Calculated properties

When CuIrSi2Sr (space group I-4m2) is calculated with r2SCAN meta-GGA, the bulk modulus B is 97 GPa.

We ran r2SCAN meta-GGA on Ba2ZnGe2 (space group C2/m) and found that its D(E_F) is 0.43 per eV per atom.

We ran an estimate of Ce³⁺'s light (PBEsol ΔSCF and a learned potential's force constants, scaled to measurement) on BaCaO4Si (space group Pnma) and found that its estimated photon energy of 5d → 4f emission from trivalent cerium is 2.94 eV.

When GeMgS3 (space group R-3) is calculated with MACE-MPA-0 (machine-learned potential), the atomic volume is 19.4 A^3/atom.

We ran r²SCAN+rVV10 with HSE06 band edges on a H_i center in BrClHg2P (space group C2/m) (at the allowed chemical potentials that minimize its formation energy) and found that its ΔE_f(q = +1) with the Fermi energy at the VBM is 0.01 eV and its ΔE_f(q = -1) with the Fermi energy at the VBM is 3.50 eV.

We ran r2SCAN meta-GGA on Ca2MgZn (space group P4/mmm) and found that its modulus of rigidity (G) is 18.7 GPa, its tensile modulus is 46.4 GPa, its Poisson ratio (ν) is 0.24, its theoretical density is 2.54 g cm⁻³, its bulk modulus −V(∂P/∂V) is 30.1 GPa and its elastic anisotropy index Aᵁ is 2.0.

When LaPt2Zn (space group Pmmn) is calculated with r2SCAN meta-GGA, the ħω_p is 4.51 eV, the RMS Fermi velocity is 6.84 ×10⁵ m/s, the interconnect figure of merit ρλ is 17.3 ×10⁻¹⁶ Ω m², the ω_p,min is 1.93 eV, the highest plasma frequency ω_p in any direction is 5.46 eV and the ρ × λ (best axis) is 12.3 ×10⁻¹⁶ Ω m².

We ran r2SCAN meta-GGA on Al5Sr2Zn3 (space group P-4m2) and found that its atomic volume is 21.0 A^3/atom.